First-principles data

* Ti₃Pt₅/BP(001) metal-semiconductor junction: r2SCAN with HSE06 band edges (remark: this method failed its lab check) n-type SBH 1.15 eV, p-type SBH 0.80 eV
* monoclinic CrNbP₃ in Cm: r2SCAN+rVV10 atomic volume 15 Å³/atom
* tetragonal AuRhV₃ in I4mm: r2SCAN shortest V–Rh bond length 2.50 angstrom, dNN(V–V) 2.52 angstrom, shortest V–Au bond length 2.71 angstrom
* orthorhombic calcium zirconate in Pbam: r2SCAN atomic volume 13 Å³/atom [expt.: CaZrO3 (Pm-3m): volume 12.99 Å³/atom (diffraction)]